{"formula": "K2O (C1, Fm-3m, 12 atoms per cell)", "source": "lab-measured", "unit cell volume [Å³]": 263.4}
{"formula": "SnSe (orthorhombic Pnma layered, Pnma, Z = 4, ceramic, 300 K, Pnma setting, XRD)", "source": "lab-measured", "unit cell volume [Å³]": 211.1}